hcp Cd: calculated and measured properties

C33: calculated: DFT-r2SCAN 38.3 GPa; PET-OMat-S (machine-learned potential) 41.89 GPa; vdW-DF-cx 54.4 GPa; r²SCAN+D3 47.9 GPa; SevenNet-0 (machine-learned potential) 41.78 GPa; revTPSS 62.2 GPa; PBE0 54.1 GPa; r²SCAN+D3(BJ) 43.85 GPa; DFT-PBEsol 49.24 GPa; DFT-HSE06 49.6 GPa; HSE06+D3 67.8 GPa; RPBE 29.8 GPa; DFT (LDA) 64.7 GPa; DFT-PBE 40.4 GPa | experiment: 51.3 GPa (hexagonal, single crystal, 293 K, ultrasonic)
Cohesive energy: calculated: DFT-r2SCAN 1.07 eV/atom; r²SCAN+rVV10 1.33 eV/atom | experiment: 1.17 eV per atom (hcp); 112 kJ/mol, or 1.16 eV per atom (hcp, atomisation energy)
C12: calculated: DFT-HSE06 37.5 GPa; r²SCANh 42 GPa; DFT-r2SCAN 47.5 GPa; DFT-PBEsol 56.51 GPa; PBE0 33.6 GPa; RPBE 35.8 GPa; rVV10 47.8 GPa; SevenNet-l3i5 (machine-learned potential) 43.9 GPa; r²SCAN+D4 49.7 GPa; HSE06+D3 42.7 GPa; DFT (LDA) 60.3 GPa; DFT-PBE 43.6 GPa; OFR2 53.6 GPa; HSEsol 43.2 GPa | experiment: 39.72 GPa (single crystal, 300 K); 39.5 GPa (single crystal, 300 K)
Density: calculated: DFT-PBEsol 8.892 g/cm³; r²SCAN+rVV10 8.72 g/cm³; PBE+D3(BJ) 8.835 g/cm³; DFT-r2SCAN 8.44 g/cm³; DFT-PBE 8.18 g/cm³ | experiment: 8650 kg/m³, or 8.65 g/cm³ (hcp, 293 K)
Debye temperature: calculated: DFT-PBEsol 184.1 K; DFT-PBE 104.8 K; DFT-r2SCAN 187 K; r²SCANh 218 K; PET-OMat-S (machine-learned potential) 117.9 K; AM05 199 K; DFT-HSE06 206 K; r²SCAN+D3 202 K; DFT (LDA) 205 K; MS2 208 K; PBE0 232 K; CHGNet 0.3.0 (machine-learned potential) 85.27 K; revPBE+D3 193 K; r²SCAN+D3(BJ) 197.6 K | experiment: 209 K (calorimetric, low-temperature limit); 160 K (calorimetric, from specific heat at higher temperatures)
Lattice constant a: calculated: PBE+D3(BJ) 3.033 Å; revPBE 3.07 Å; r²SCAN+D3 2.948 Å; AM05 2.946 Å; HSEsol 2.97 Å; revPBE+D3 2.987 Å; revTPSS 2.962 Å; DFT-HSE06 3.015 Å; DFT (LDA) 2.919 Å; DFT-r2SCAN 2.963 Å; PBE+D3 2.998 Å; DFT-PBEsol 2.959 Å; PBE0 3.017 Å; DFT-PBE 3.032 Å | experiment: 3 Å (hexagonal); 2.98 Å (hexagonal); 2.97 Å (hcp); 2.979 Å (HCP)